{"formula": "AlTaO4", "sg": "I41md", "xc": "HSE", "E (HSE06) [GPa]": 332, "elastic shear modulus μ at the HSE06 level [GPa]": 131, "elastic bulk modulus [GPa]": 239}
{"formula": "VO2", "sg": "P-1", "observed": "VO2 (monoclinic M1, P21/c): bulk modulus 213 GPa (300 K, high-pressure powder XRD)", "xc": "HSE", "E (HSE06) [GPa]": 165, "elastic shear modulus μ at the HSE06 level [GPa]": 62, "elastic bulk modulus [GPa]": 160.3}